Calculated properties

r2SCAN+rVV10 predicts that ZrAtBr2 [No. 40] has an energy above hull (E_hull) of 9 meV atom⁻¹, a DOS(E_F) of 0.11 per eV per atom, a band-structure Sommerfeld coefficient γ_band of 1.00 mJ/(mol K²), a ρ of 5.56 g/cm³ and a spin-orbit-corrected formation energy per atom of -1.281 eV atom⁻¹.

r2SCAN, harmonic, at constant volume gives Zr3InN [Cmcm] a harmonic heat capacity C_V at 298 K (r2SCAN) of 111.0 J/(mol K).

r²SCAN predicts that CeZr4S8 [No. 166] has an energy above hull (E_hull) of 15 meV atom⁻¹, a crystal binding energy relative to isolated atoms of 5.83 eV atom⁻¹, a DOS(E_F) of 0.39 per eV per atom, a band-structure Sommerfeld coefficient γ_band of 12.0 mJ/(mol K²) and a ρ of 4.10 g/cm³.

r²SCAN predicts that Sc2Hf2Sn2C [No. 139] has an energy above hull (E_hull) of 80 meV atom⁻¹, a crystal binding energy relative to isolated atoms of 5.71 eV atom⁻¹, a DOS(E_F) of 0.71 per eV per atom, a band-structure Sommerfeld coefficient γ_band of 11.76 mJ/(mol K²), a ρ of 7.84 g/cm³ and a spin-orbit-corrected formation energy per atom of -0.722 eV atom⁻¹.

r²SCAN predicts that In3Ga8Sn [P3m1] has an energy above hull (E_hull) of 141 meV atom⁻¹, a crystal binding energy relative to isolated atoms of 2.62 eV atom⁻¹, a DOS(E_F) of 0.38 per eV per atom, a band-structure Sommerfeld coefficient γ_band of 10.7 mJ/(mol K²), a ρ of 6.72 g/cm³ and a spin-orbit-corrected formation energy per atom of 0.143 eV atom⁻¹.

r²SCAN predicts that SmMn6Sn6 [No. 191] has an energy above hull (E_hull) of 7 meV atom⁻¹, a DOS(E_F) of 0.55 per eV per atom, a band-structure Sommerfeld coefficient γ_band of 16.9 mJ/(mol K²), a ρ of 7.63 g/cm³, a net magnetic moment excluding 4f moments of 21.20 μB per formula unit and a spin-orbit-corrected formation energy per atom of -0.195 eV atom⁻¹.

r²SCAN predicts that C15b MgCu4Sn has a vibrational entropy S_vib at T = 50 K of 21.6 J/(mol K), a vibrational entropy S_vib at T = 100 K of 72.6 J/(mol K), a vibrational entropy S_vib at T = 200 K of 154.8 J/(mol K), a vibrational entropy S_vib at T = 298 K of 209.4 J/(mol K), a vibrational entropy S_vib at T = 600 K of 311.4 J/(mol K) and a vibrational entropy S_vib at T = 1000 K of 387.0 J/(mol K).

GGA-PBEsol gives Sc2O2S [P-3m1] a lowest zone-center optical phonon frequency (negative if imaginary) of 193.7 cm-1, an isotropically averaged linear thermal expansion coefficient (TEC) at 300 K of 8.912 10⁻⁶/K, an α_⊥c(300 K) of 8.132 10⁻⁶/K, an α_c at 300 K of 10.47 10⁻⁶/K, a Grüneisen γ(300 K) of 1.585 and a C_P(T = 300 K) of 101.65 J/(mol K).

r²SCAN predicts that Ba2TmCu3O7 (TmBCO) [No. 47] has an energy above hull (E_hull) of 14 meV atom⁻¹, a DOS(E_F) of 0.19 per eV per atom, a band-structure Sommerfeld coefficient γ_band of 5.9 mJ/(mol K²), a ρ of 7.29 g/cm³ and a net magnetic moment excluding 4f moments of 0.00 μB per formula unit.

r²SCAN gives RuIr3Ga4 [No. 139] an energy above hull (E_hull) of 0.0 meV atom⁻¹, a crystal binding energy relative to isolated atoms of 5.35 eV atom⁻¹, a DOS(E_F) of 0.17 per eV per atom, a band-structure Sommerfeld coefficient γ_band of 3.28 mJ/(mol K²), a ρ of 14.5 g/cm³ and a spin-orbit-corrected formation energy per atom of -0.450 eV atom⁻¹.

PBEsol+DMFT predicts that MgNi2 [Fd-3m] has an electronic specific heat coefficient of 10.623 mJ/(mol K²).

PBEsol+DMFT gives Hf2ZrV2Se10 [No. 12] an electronic specific heat coefficient of 68.59 mJ/(mol K²).

r2SCAN+rVV10 predicts that a-Ta-Al-Hf-O (cation ratio Ta:Al:Hf = 40:31:29) (remark: a learned potential made the glass) has a vibrational entropy at 300 K of 2.20 k_B per atom and a zero-point vibrational energy (ZPVE) of 75.9 meV atom⁻¹.

r²SCAN gives RbMo3Se3 [No. 176] an energy above hull (E_hull) of 0.0 meV atom⁻¹, a crystal binding energy relative to isolated atoms of 4.46 eV atom⁻¹, a DOS(E_F) of 0.011 per eV per atom, a band-structure Sommerfeld coefficient γ_band of 0.14 mJ/(mol K²) and a ρ of 5.87 g/cm³.

PBEsol+DMFT gives ZrMn4Cu [No. 216] an electronic specific heat coefficient of 25.662 mJ/(mol K²).

r²SCAN predicts that Sr2Pd3Ag4 [Fmmm] has an energy above hull (E_hull) of 26 meV atom⁻¹, a crystal binding energy relative to isolated atoms of 3.42 eV atom⁻¹, a DOS(E_F) of 0.30 per eV per atom, a band-structure Sommerfeld coefficient γ_band of 6.30 mJ/(mol K²) and a ρ of 8.38 g/cm³.

r²SCAN gives Sc3NiPd2Sn3 [No. 189] an energy above hull (E_hull) of 0.0 meV atom⁻¹, a crystal binding energy relative to isolated atoms of 4.68 eV atom⁻¹, a DOS(E_F) of 0.26 per eV per atom, a band-structure Sommerfeld coefficient γ_band of 5.40 mJ/(mol K²), a ρ of 7.53 g/cm³ and a spin-orbit-corrected formation energy per atom of -0.824 eV atom⁻¹.

r²SCAN gives Au6Zn8Sn [No. 148] an energy above hull (E_hull) of 28 meV atom⁻¹, a crystal binding energy relative to isolated atoms of 2.55 eV atom⁻¹, a DOS(E_F) of 0.24 per eV per atom, a band-structure Sommerfeld coefficient γ_band of 8.5 mJ/(mol K²), a ρ of 11.3 g/cm³ and a spin-orbit-corrected formation energy per atom of -0.187 eV atom⁻¹.

r²SCAN predicts that BaSr3Ag4 [Pm] has an energy above hull (E_hull) of 4 meV atom⁻¹, a crystal binding energy relative to isolated atoms of 2.64 eV atom⁻¹, a DOS(E_F) of 0.56 per eV per atom, a band-structure Sommerfeld coefficient γ_band of 10.64 mJ/(mol K²) and a ρ of 5.27 g/cm³.

r²SCAN gives TiPd2Pt3 [No. 65] an energy above hull (E_hull) of 0.0 meV atom⁻¹, a crystal binding energy relative to isolated atoms of 5.62 eV atom⁻¹, a DOS(E_F) of 0.65 per eV per atom, a band-structure Sommerfeld coefficient γ_band of 9.18 mJ/(mol K²), a ρ of 15.62 g/cm³ and a spin-orbit-corrected formation energy per atom of -0.616 eV atom⁻¹.

r²SCAN gives K2NaCuF6 [Fm-3m] a heat capacity C_v at 50 K of 58 J/(mol K), a heat capacity C_v at 100 K of 126 J/(mol K), a heat capacity C_v at 200 K of 192 J/(mol K), a heat capacity C_v at 298 K of 218 J/(mol K), a heat capacity C_v at 600 K of 241 J/(mol K) and a heat capacity C_v at 1000 K of 246 J/(mol K).

r²SCAN predicts that CrPd2Pt9 [No. 123] has an energy above hull (E_hull) of 1 meV atom⁻¹, a crystal binding energy relative to isolated atoms of 5.38 eV atom⁻¹, a DOS(E_F) of 1.53 per eV per atom, a band-structure Sommerfeld coefficient γ_band of 43.4 mJ/(mol K²), a ρ of 18.59 g/cm³ and a spin-orbit-corrected formation energy per atom of -0.140 eV atom⁻¹.

r²SCAN gives Ba2(C3O3N3)(OCN) [P-1] a vibrational entropy S_vib at T = 50 K of 31 J/(mol K), a vibrational entropy S_vib at T = 100 K of 88 J/(mol K), a vibrational entropy S_vib at T = 200 K of 186 J/(mol K), a vibrational entropy S_vib at T = 298 K of 262 J/(mol K), a vibrational entropy S_vib at T = 600 K of 431 J/(mol K) and a vibrational entropy S_vib at T = 1000 K of 584 J/(mol K).

r²SCAN predicts that LaYO2Te [No. 107] has a heat capacity C_v at 50 K of 34.0 J/(mol K), a heat capacity C_v at 100 K of 63.5 J/(mol K), a heat capacity C_v at 200 K of 95.5 J/(mol K), a heat capacity C_v at 298 K of 109.0 J/(mol K), a heat capacity C_v at 600 K of 120.0 J/(mol K) and a heat capacity C_v at 1000 K of 123.0 J/(mol K).

r²SCAN gives PtSi [I4/mcm] an energy above hull (E_hull) of 88 meV atom⁻¹, a crystal binding energy relative to isolated atoms of 5.78 eV atom⁻¹, a DOS(E_F) of 0.15 per eV per atom, a band-structure Sommerfeld coefficient γ_band of 0.72 mJ/(mol K²), a ρ of 9.45 g/cm³ and a spin-orbit-corrected formation energy per atom of -0.572 eV atom⁻¹. In the lab, PtSi (Pnma) shows a density of 12.4 g/cm³ (300 K). In the lab, PtSi (Pnma) shows a formation enthalpy of -120 kJ/mol (298.15 K).

r2SCAN+rVV10 predicts that Hg2TiV2S6 [No. 12] has an energy above hull (E_hull) of 89 meV atom⁻¹, a crystal binding energy relative to isolated atoms of 4.11 eV atom⁻¹, a DOS(E_F) of 0.31 per eV per atom, a band-structure Sommerfeld coefficient γ_band of 8.1 mJ/(mol K²), a ρ of 5.09 g/cm³ and a spin-orbit-corrected formation energy per atom of -0.941 eV atom⁻¹.

r²SCAN predicts that BaPuAu2Sn2 [No. 164] has an energy above hull (E_hull) of 0.0 meV atom⁻¹, a crystal binding energy relative to isolated atoms of 3.85 eV atom⁻¹, a DOS(E_F) of 0.57 per eV per atom, a band-structure Sommerfeld coefficient γ_band of 8.04 mJ/(mol K²), a ρ of 10.1 g/cm³ and a spin-orbit-corrected formation energy per atom of -0.744 eV atom⁻¹.

PBEsol+DMFT predicts that the (111) surface of Y2FeGa6 [Fm-3m] (9.9 Å film) has an electronic specific heat coefficient of 49.392 mJ/(mol K²).

GGA-PBEsol gives Pb2SnS3 [P-3m1] an entropy (298.15 K) of 263.58 J/(mol K).

PBEsol+DMFT gives Fe3Al5 [No. 123] an electronic specific heat coefficient of 16.000 mJ/(mol K²).

r²SCAN gives Fe3ZnC [No. 166] a vibrational entropy S_vib at T = 50 K of 7.0 J/(mol K), a vibrational entropy S_vib at T = 100 K of 33.0 J/(mol K), a vibrational entropy S_vib at T = 200 K of 84.0 J/(mol K), a vibrational entropy S_vib at T = 298 K of 122.5 J/(mol K), a vibrational entropy S_vib at T = 600 K of 200.5 J/(mol K) and a vibrational entropy S_vib at T = 1000 K of 262.0 J/(mol K).

PBEsol+DMFT predicts that YRu2P2 [I4/mmm] has an electronic specific heat coefficient of 4.945 mJ/(mol K²).